Co₄IrS₈ in C2/m, #12 by r2SCAN → stiffness coefficient c46 -1.3 GPa
CaBiCr2O6 in Pmn21 by r²SCAN+U → stiffness coefficient c11 295 GPa, stiffness coefficient c12 132 GPa, stiffness coefficient c13 142 GPa, stiffness coefficient c22 295 GPa, stiffness coefficient c23 136 GPa, stiffness coefficient c33 291 GPa
CaAg₂F₆ in P1̄, #2 by r²SCAN+rVV10 → stiffness coefficient c24 -13.8 GPa, stiffness coefficient c25 -4.1 GPa, stiffness coefficient c26 6.6 GPa, stiffness coefficient c34 -4.1 GPa, stiffness coefficient c35 -0.5 GPa, stiffness coefficient c36 6.7 GPa
Ca₂Ag₅F₁₂ in P1̄, #2 by r2SCAN → stiffness coefficient c45 2.2 GPa, stiffness coefficient c46 4.5 GPa, stiffness coefficient c56 2.8 GPa
Ba₂SrLaSe₄ in P2/m, #10 by r²SCAN+rVV10 → stiffness coefficient c11 84.8 GPa, stiffness coefficient c12 25.9 GPa, stiffness coefficient c13 37.2 GPa, stiffness coefficient c22 85.8 GPa, stiffness coefficient c23 38.3 GPa, stiffness coefficient c33 77.8 GPa
CsGdSiS₄ in P2₁2₁2₁, #19 by r²SCAN+rVV10 and HSE06 → stiffness coefficient c44 12.0 GPa, stiffness coefficient c55 7.6 GPa, stiffness coefficient c66 16.4 GPa
La₃Rh₇Zn₂ in R3̄m, #166 by r2SCAN → stiffness coefficient c11 223 GPa, stiffness coefficient c12 118 GPa, stiffness coefficient c13 98.7 GPa, stiffness coefficient c33 238 GPa, stiffness coefficient c44 34.7 GPa, stiffness coefficient c14 13.5 GPa
hexagonal molybdenum ditelluride by r²SCAN+rVV10 → stiffness coefficient c11 129 GPa, stiffness coefficient c12 32.6 GPa, stiffness coefficient c13 11.5 GPa, stiffness coefficient c33 43.5 GPa, stiffness coefficient c44 18.1 GPa; vs expt.: C33 54 GPa (Raman interlayer breathing mode frequencies), C44 25 GPa (Raman interlayer shear mode frequencies)
Sr₃CaBi₂O₉ in P1̄, #2 by r2SCAN → stiffness coefficient c24 -8.5 GPa, stiffness coefficient c25 -2.0 GPa, stiffness coefficient c26 -5.0 GPa, stiffness coefficient c34 0.1 GPa, stiffness coefficient c35 -4.4 GPa, stiffness coefficient c36 -4.0 GPa
Mn₃Ni₂RhAs₃ in Amm2, #38 by r2SCAN → stiffness coefficient c44 59.8 GPa, stiffness coefficient c55 42.1 GPa, stiffness coefficient c66 43.4 GPa
Mg₃Ir₄Al₇ in C2/m, #12 by r2SCAN → stiffness coefficient c46 -6.4 GPa
Fe(SeO₃)₂ in P2₁/c, #14 by r²SCAN+U → stiffness coefficient c11 100 GPa, stiffness coefficient c12 20.7 GPa, stiffness coefficient c13 20.3 GPa, stiffness coefficient c22 25.9 GPa, stiffness coefficient c23 20.7 GPa, stiffness coefficient c33 37.4 GPa